PBEsol with the coupling to phonons run on monoclinic AlBa₂Ga₃ (Cm) finished: Sommerfeld coefficient = 2.91 mJ/(mol K²)
PET-OMat-S+D3(BJ) (machine-learned potential) run on tetragonal BrIO₂Sb₂ (P4mm), 2D form, 2L finished: cleaving energy = 0.34 J m-2
PBEsol run on trigonal ordered In₀.₅Al₀.₅N (P3m1) (remark: without LO-TO splitting) finished: highest Γ-point phonon frequency = 707 cm^-1
HSE06 run on cubic AuCs (Fm3̄m) finished: cell volume per atom = 51.8 Å³/atom; vs experiment: AuCs (Pm-3m): volume = 38.71 Å³/atom (diffraction)
r2SCAN run on tetragonal MnNdOSb (P4/nmm) (remark: 4f moments left out) finished: site magnetic moment (max.) = 4.04 μ_B, μ_0M_s = 0.00 T, energy of the lowest non-ferromagnetic order relative to the ferromagnetic state = -347 meV per magnetic atom
PBE run on monoclinic BMgO₅Ta (C2/c) finished: net magnetization = 0.00 Bohr magnetons per atom
PBE+D3(BJ) run on trigonal Hf₃S₃SeTe₂ (P31m), uniaxial [112̄0] strain of -1% (remark: doubtful) finished: near-Fermi-level density of states (DOS, window half-width ≈ 0.2 eV) = 0.118 states/eV per atom
LDA run on rhombohedral BiGeSbTe₄ (R3m), uniaxial [11̄00] strain of +1.2% finished: total energy per atom referenced to zero strain = 0.809 meV atom⁻¹, σ_uniaxial (tensile > 0) = 0.714 GPa
r²SCAN run on 4H-SiC, doped with 10^19.5 cm⁻³ Al, grown at 1725 °C with anion share 0.9 and 10^−1 bar of hydrogen (remark: hydrogen from H2 or its compound with the anion, whichever gives it the lower chemical potential) finished: log10 of the p-type carrier density in 1/cm³ = 18.75, acceptor level measured from the valence-band edge = 0.160 eV, common logarithm of the solubility per cubic centimeter = 20.19, chemical potential excess over saturation = -0.551 eV
r2SCAN run on SrCuSi (P63/mmc) finished: crystallographic density D_x = 4.39 g/cm3, E_coh = 3.84 eV atom⁻¹, total DOS at the Fermi energy = 0.63 per eV per atom
G₀W₀@r²SCAN (with r²SCAN's spin-orbit coupling added) run on monoclinic Cl₂Se₃Tl₂ (C2) finished: computed lowest direct G₀W₀ quasiparticle gap including SOC = 3.03 eV, lowest direct bandgap relative to the fundamental bandgap (one-shot GW with spin-orbit interaction) = 0.41 eV
r2SCAN run on tetragonal Ba₂LaO₆Ta (I4/m) finished: crystallographic density D_x = 7.09 g/cm3, E_hull (compound itself excluded from the hull) = -30 meV atom⁻¹, E_coh = 6.68 eV atom⁻¹